Calculated properties

PBEsol+SOC predicts that CoTeMoO₆ (P2₁2₁2) (remark: not the ground state) has a largest spin moment on one atom of 2.585 μB and a largest orbital moment on one atom, in size of 0.154 μB. In the lab, it shows an ordered moment of 3.13 μB (for Co, 10 K, powder neutron diffraction).
PBEsol gives Pd2CrTe4 (C2/m) (spins up-down-up-down) a largest spin moment on one atom of 2.653 μB, an energy relative to the parallel start of 22.47 meV per Cr atom and a density of states within about 0.4 eV of the Fermi level of 0.630 states/eV per atom.
TASK gives In substituting for Mg (site 2 of 4) in Mg4Cd4Se5Te3 (Pm) (1 in 8) a largest spin moment on one atom of 0.307 μB.
HSE12s predicts that PbSb2O6-type manganese antimonate has a largest spin moment on one atom of 4.571 μB. When MnSb2O6 (P321) is measured, the ordered moment is 4.12 μB (for Mn, 6 K, neutron powder diffraction).
PBEsol+SOC gives NaOsF6 (R-3m) a largest spin moment on one atom of 2.017 μB and a largest orbital moment on one atom, in size of 0.144 μB.
r²SCAN predicts that Mn2Fe2PdPt (P2/m) (remark: not the ground state; doubtful: two programs disagree under PBEsol) has a largest spin moment on one atom of 3.790 μB.
r2SCANh predicts that GdSiO (C2/m) (uniaxial strain ∥ [112̄0]: -2%) has a largest spin moment on one atom of 6.933 μB, an energy relative to the unstrained cell of 3.946 meV/atom and a uniaxial stress, positive in tension of -3.562 GPa.
PBEsol gives C4H14Cl2CoN2O6 (P21/c) a largest spin moment on one atom of 2.531 μB.
r2SCAN+D3(BJ) gives Ca5VO6 (C2/m) (remark: not the ground state) a largest spin moment on one atom of 2.417 μB.
HSEsol gives manganese(II) telluride (P6₃/mmc) (remark: not the ground state) a largest spin moment on one atom of 4.263 μB. In the lab, it shows an ordered moment of 4.62 μB (for Mn, at 2 K, by neutron diffraction, on a single crystal).
PBEsol predicts that MnSn₄Te₄Se (I4) has a largest spin moment on one atom of 4.121 μB and an energy of mixing from MnSn4Te5 and MnSn4Se5 in the I4 structure of -3.526 meV/atom.
MVS gives BaMn2PSb (I4mm) (spins alternating (100) planes) a largest spin moment on one atom of 3.793 μB.
PBEsol gives NbCoNiAl (P4₂/mmc) (remark: doubtful) a largest spin moment on one atom of 0.853 μB.
LDA gives CsScMnBr₆ (P312) a largest spin moment on one atom of 4.268 μB.
HLE16 gives BaMgMnO₄ (I4mm) a largest spin moment on one atom of 3.291 μB.
HSE06 gives VInSbF6 (P3) (remark: doubtful: it relaxed to a cell whose proportions differ from the given one's by over 8%) a largest spin moment on one atom of 2.414 μB.
PBEsol predicts that IrCo (Pm3̄m) (constrained to the IrAl lattice) has a largest spin moment on one atom of 1.739 μB.
PBEsol predicts that NiY₂SiO₆ (R3̄) has a largest spin moment on one atom of 1.564 μB.
mBEEF gives Na₃NiO₂ (P4₂/mnm) a largest spin moment on one atom of 0.866 μB.
r²SCAN gives La₂Mn₂O₃Te₂ (I4/mmm) (constrained to the La₂Mn₂O₃Se₂ lattice) a largest spin moment on one atom of 4.013 μB.
r2SCAN+D3(BJ) gives CuSnO2 (C2/m) (-4.5% biaxial strain in the (010) plane) a largest spin moment on one atom of 0.612 μB, an energy relative to the unstrained cell of 26.12 meV/atom and a mean in-plane stress, positive in tension of -6.099 GPa.
HISS predicts that MnCdCl2 (C2/m) has a largest spin moment on one atom of 4.639 μB.
PBEsol+SOC gives β-cobalt(II) pyrophosphate a largest spin moment on one atom of 2.642 μB and a largest orbital moment on one atom, in size of 0.286 μB.
HISS gives IrWO₄ (I4₁md) a largest spin moment on one atom of 0.567 μB.
r²SCAN gives Cs₄CrSe₂S₂ (C2) a largest spin moment on one atom of 2.159 μB and an energy of mixing from Cs4CrSe4 and Cs4CrS4 in the I-42m structure of -0.067 meV/atom.
HSE06 predicts that the MnNiF₆ (112̄0) surface (R3̄) (12.4-Å-thick slab) has a largest spin moment on one atom of 2.870 μB.
PBEsol+U predicts that Li₃UO₄ (I4/mmm) has a largest spin moment on one atom of 1.129 μB.
LDA predicts that cesium tetrafluoromanganate(II) (Fmmm) has a largest spin moment on one atom of 4.801 μB.
HISS gives a sheet of CrGaSe3 (P21/m) (1 layer) a largest spin moment on one atom of 3.182 μB.
HSE06+D3(BJ) gives CuCl₃ (C2/m) (uniaxial strain ∥ [001]: -2.4%) a largest spin moment on one atom of 0.775 μB.
PBE+U gives CoNi₂V₂O₈ (Cmce) a largest spin moment on one atom of 2.700 μB.
MS1 predicts that MnBr2 (C2/m) has a largest spin moment on one atom of 4.523 μB. Experiment gives MnBr2 (CdI2 type, P-3m1) an ordered moment of 5 μB (for Mn).